Calculated properties

Q: What does r2SCAN+rVV10 give for Li2AgAs (P63/mmc)?
A: The volume per atom is 16.8 Å^3/atom.

Q: What does rev-vdW-DF2 give for matlockite-type barium fluoride iodide?
A: The formation energy from the elements is -3.02 eV per atom.

Q: What does GGA-PBEsol give for CuAu-ordered GaAlAs2 (P-4m2) ((110) biaxial strain, ε = +1.2%)?
A: The εzz (z normal to the (110) plane) is -1.184 %.

Task: estimate the r²SCAN result for Y2P (R-3m).
Answer: λ⟨ω²⟩ (r2SCAN) 106 meV² and α²F-weighted log-average phonon energy from r2SCAN 13.7 meV

Task: estimate the GGA-PBE result for Ba2ZrNbO6 (P4/mmm) (input structure in space group P4/mmm).
Answer: length of lattice vector a 4.172 Å, c 8.362 Å, crystallographic density Dx 6.329 g/cm^3, average nearest-neighbor distance ⟨dNN⟩ 2.243 Å and minimum nearest-neighbour distance for Nb 2.041 Å

Task: estimate the r²SCAN result for K2Hg3Sn2F12 (C2/m).
Answer: calculated electronic band gap 2.77 eV

Q: What does r²SCAN give for Rb5K5Cd3O8 (P1)?
A: The formation energy from the elements is -1.18 eV per atom.

Q: What does anisotropic Eliashberg theory in r2SCAN give for ZrBeB (P-6m2)?
A: The Tc (anisotropic Eliashberg, r2SCAN) is 0.9 K.

Task: estimate the r2SCAN+rVV10 with independent particles and HSE06's gap result for CsK4LiSb2 (P6_3/mmc).
Answer: electronic contribution to the relative permittivity at the independent-particle level 5.95, spread of the absorption onset energy E_onset between polarisations 0.06 eV and abs. coeff. (589 nm) 10.84 per μm

Task: estimate the HSE result for Na2MgTe2 (Ibam).
Answer: calculated Eg^dir 2.96 eV

Q: What does r²SCAN give for BaSrTiO4 (I4mm)?
A: The net magnetization is 0.00 μ_B/atom.

Task: estimate the r²SCAN result for Y2B3H (R-3m).
Answer: crystallographic density Dx 4.91 g/cm^3, signed distance to the hull of all other phases (positive above) 50 meV/atom, cohesive energy 5.48 eV per atom and N(EF) 0.30 per eV per atom

Task: estimate the band alignment in G0W0 (on r2SCAN's bands) result for the (102) surface of AgZn2GaS4 (I-4).
Answer: surface G₀W₀ ionisation potential (IP) 7.05 eV and depth of the G0W0 quasiparticle conduction band edge below the vacuum level 4.29 eV

Task: estimate the GGA-PBEsol result for MoAl2 (P6/mmm).
Answer: lowest zone-center optical phonon frequency (negative if imaginary) -54.15 cm-1

Q: What does r²SCAN give for GaAlN2 (R3m) ((0001) biaxial strain, ε∥ = +1.6%, ε⊥ = 0)?
A: The me* is 0.22 m_0.

Experimentally, CdSe (P63mc) has a volume of 28.05 Å³/atom (diffraction).
Task: estimate the r²SCAN result for wurtzite CdSe (P63mc).
Answer: volume per atom 28.9 Å^3/atom